DFT results

Q: What does PET-OMAD-S (machine-learned potential) give for L12 LaPd₃?
A: The Poisson's ratio (Hill) is 0.290, the polycrystalline P-wave velocity is 5.987 km s⁻¹, the aggregate shear-wave velocity VS is 3.254 km s⁻¹ and the elastic-constant Debye temperature TD is 415.5 K.

Task: estimate the DFT-PBEsol result for rock-salt CaS (space group Fm-3m) (+1% uniaxial strain along [001]).
Answer: Poisson's ratio (Hill) 0.219, polycrystalline P-wave velocity 6.576 km s⁻¹, aggregate shear-wave velocity VS 3.944 km s⁻¹ and elastic-constant Debye temperature TD 460.3 K

Task: estimate the DFT-PBEsol result for MgAl₂O₄ spinel (space group #227).
Answer: Poisson's ratio (Hill) 0.280, polycrystalline P-wave velocity 9.523 km s⁻¹, aggregate shear-wave velocity VS 5.263 km s⁻¹ and elastic-constant Debye temperature TD 823.5 K
Measurements on MgAl2O4 (Fd-3m) find a Poisson's ratio of 0.28 (spinel, ceramic), a longitudinal speed of sound of 9.95 km/s (spinel, mean value for mineral), a transverse speed of sound of 5.49 km/s (spinel, 298 K, zero-pressure intercept of fit to high-pressure data, sideband fluorescence) and a Debye temperature of 863 K (spinel, single crystal, 298 K, from elastic constants, Hill average from single-crystal elastic constants, ultrasonic pulse).

Task: estimate the DFT-PBEsol result for BeCl₂ (space group #152) (remark: doubtful).
Answer: Poisson's ratio (Hill) 0.231

Q: What does DFT-PBEsol give for rock-salt LiCl?
A: The Poisson's ratio (Hill) is 0.224, the polycrystalline P-wave velocity is 5.546 km s⁻¹, the aggregate shear-wave velocity VS is 3.306 km s⁻¹ and the elastic-constant Debye temperature TD is 430.4 K.
Measurements on it find a Poisson's ratio of 0.248 (NaCl structure, polycrystal, 298 K, Voigt-Reuss-Hill average of single-crystal constants, from single-crystal elastic constants), a longitudinal speed of sound of 5.256 km/s (rock salt, 295 K, Hill average of single-crystal constants, ultrasonic pulse), a transverse speed of sound of 3.108 km/s (rock salt, 300 K, Hill average of measured single-crystal constants, ultrasonic pulse) and a Debye temperature of 422 K (calorimetric, low-temperature limit).

Q: What does DFT (LDA) give for zinc-blende AlAs (space group #216)?
A: The Poisson's ratio (Hill) is 0.271, the hardness (Vickers, empirical estimate) is 6.155 GPa, the polycrystalline P-wave velocity is 5.870 km s⁻¹, the aggregate shear-wave velocity VS is 3.291 km s⁻¹ and the elastic-constant Debye temperature TD is 386.4 K.
Measurements on it find a Poisson's ratio of 0.27, a Knoop hardness of 505 kgf/mm² (zincblende, 300 K), a longitudinal speed of sound of 5.7 km/s (approximate, derived from GaAs/AlAs superlattice line frequencies with elastic model, along growth axis, Raman folded acoustic phonons) and a Debye temperature of 416 K (single crystal).

Task: estimate the PET-OMAD-S (machine-learned potential) result for body-centered cubic Li.
Answer: Poisson's ratio (Hill) 0.387
In the lab, it shows a Poisson's ratio of 0.36 (bcc).

Q: What does PET-OMAD-S (machine-learned potential) give for NaCl-type NaI?
A: The Poisson's ratio (Hill) is 0.262, the polycrystalline P-wave velocity is 2.672 km s⁻¹, the aggregate shear-wave velocity VS is 1.517 km s⁻¹ and the elastic-constant Debye temperature TD is 156.7 K.
In experiments on it, the Poisson's ratio is 0.272 (isotropic average of measured elastic constants), the longitudinal speed of sound is 2.72 km/s (298 K), the transverse speed of sound is 1.518 km/s (NaCl structure, polycrystal, derived from elastic constants and density, VRH average) and the Debye temperature is 164 K (cubic, single crystal).

Task: estimate the DFT-PBEsol result for cubic GaAs (P = 8 GPa).
Answer: Poisson's ratio (Hill) 0.309, polycrystalline P-wave velocity 5.336 km s⁻¹, aggregate shear-wave velocity VS 2.805 km s⁻¹ and elastic-constant Debye temperature TD 340.3 K
Experimentally, GaAs (F-43m) at ambient pressure has a Poisson's ratio of 0.24, a longitudinal speed of sound of 5.24 km/s, a transverse speed of sound of 3.35 km/s (single crystal, 300 K, piezoelectrically active shear mode) and a Debye temperature of 345 K.

Task: estimate the DFT-PBEsol result for rock-salt ScN (space group Fm-3m) (at 6 GPa).
Answer: Poisson's ratio (Hill) 0.201, polycrystalline P-wave velocity 10.28 km s⁻¹, aggregate shear-wave velocity VS 6.288 km s⁻¹ and elastic-constant Debye temperature TD 932.5 K
When ScN (Fm-3m) at ambient pressure is measured, the Debye temperature is 721 K.